Computed values

rVV10 predicts that Re2Mo2S5Te3 (P3m1) has an atomic volume of 21 Å3/atom. r²SCAN gives IrRhMn (P4/mmm) an atomic volume of 14 Å3/atom. GGA-PBEsol gives HgSe (P63/mmc) an atomic volume of 28 Å3/atom. In the lab, HgSe (F-43m) shows a volume of 28.15 Å³/atom (diffraction). r²SCAN predicts that Ag3Te2 (P-421m) has an atomic volume of 26 Å3/atom.